DFT results

When Cd1 Ni2 O3 [P-3m1] (start: r²SCAN) is calculated with G₀W₀@r2SCAN, the band gap by G0W0 from r2SCAN is 1.39 eV, the least direct gap within one spin by G0W0 from r2SCAN is 1.43 eV, the splitting of the conduction edge between the spins by G0W0 from r2SCAN is 0.00 eV and the splitting of the valence edge between the spins by G0W0 from r2SCAN is 0.00 eV.
We ran G₀W₀@r2SCAN on Mn1 Nb1 O3 [P-1] (start: r²SCAN) and found that its band gap by G0W0 from r2SCAN is 1.63 eV, its least direct gap within one spin by G0W0 from r2SCAN is 1.84 eV, its splitting of the conduction edge between the spins by G0W0 from r2SCAN is 0.00 eV and its splitting of the valence edge between the spins by G0W0 from r2SCAN is 0.00 eV.
When FePO4 [I-4] (start: r²SCAN) is calculated with G₀W₀@r2SCAN, the band gap by G0W0 from r2SCAN is 5.08 eV, the least direct gap within one spin by G0W0 from r2SCAN is 5.13 eV, the splitting of the conduction edge between the spins by G0W0 from r2SCAN is 0.00 eV and the splitting of the valence edge between the spins by G0W0 from r2SCAN is 0.00 eV.
We ran G₀W₀@r2SCAN on calcite-type iron borate [R-3c] (start: r²SCAN) and found that its band gap by G0W0 from r2SCAN is 3.27 eV, its least direct gap within one spin by G0W0 from r2SCAN is 3.27 eV, its splitting of the conduction edge between the spins by G0W0 from r2SCAN is 0.00 eV and its splitting of the valence edge between the spins by G0W0 from r2SCAN is 0.00 eV.
We ran G₀W₀@r2SCAN on Fe1 Mn1 O3 [Cc] (start: r²SCAN) and found that its band gap by G0W0 from r2SCAN is 1.38 eV, its least direct gap within one spin by G0W0 from r2SCAN is 1.66 eV, its splitting of the conduction edge between the spins by G0W0 from r2SCAN is 0.00 eV and its splitting of the valence edge between the spins by G0W0 from r2SCAN is 0.00 eV.
We ran G₀W₀@r2SCAN on Cr1 F6 Pd1 Rb1 [F-43m] (start: r²SCAN) and found that its band gap by G0W0 from r2SCAN is 4.05 eV, its least direct gap within one spin by G0W0 from r2SCAN is 5.37 eV, its splitting of the conduction edge between the spins by G0W0 from r2SCAN is 1.31 eV and its splitting of the valence edge between the spins by G0W0 from r2SCAN is 1.28 eV.
We ran G₀W₀@r2SCAN on As2 Ca1 Mn2 [P-3m1] (start: r²SCAN) and found that its band gap by G0W0 from r2SCAN is 0.91 eV, its least direct gap within one spin by G0W0 from r2SCAN is 1.92 eV, its splitting of the conduction edge between the spins by G0W0 from r2SCAN is 0.00 eV and its splitting of the valence edge between the spins by G0W0 from r2SCAN is 0.00 eV.
We ran G₀W₀@r2SCAN on Ag1 F3 Mn1 [I4/mcm] (start: r²SCAN) and found that its band gap by G0W0 from r2SCAN is 2.98 eV, its least direct gap within one spin by G0W0 from r2SCAN is 3.04 eV, its splitting of the conduction edge between the spins by G0W0 from r2SCAN is 0.00 eV and its splitting of the valence edge between the spins by G0W0 from r2SCAN is 0.00 eV.
When NiRh2O4 (nickel rhodite) [Imma] (start: r²SCAN) is calculated with G₀W₀@r2SCAN, the band gap by G0W0 from r2SCAN is 1.47 eV, the least direct gap within one spin by G0W0 from r2SCAN is 1.53 eV, the splitting of the conduction edge between the spins by G0W0 from r2SCAN is 0.00 eV and the splitting of the valence edge between the spins by G0W0 from r2SCAN is 0.00 eV.
When CrTaO4 (chromium tantalate) [Cmmm] (start: r²SCAN) is calculated with G₀W₀@r2SCAN, the band gap by G0W0 from r2SCAN is 2.11 eV, the least direct gap within one spin by G0W0 from r2SCAN is 2.13 eV, the splitting of the conduction edge between the spins by G0W0 from r2SCAN is 0.00 eV and the splitting of the valence edge between the spins by G0W0 from r2SCAN is 0.00 eV. Experiment gives CrTaO4 (alloy, P42/mnm) a band gap of 2.82 eV (UV-vis diffuse reflectance).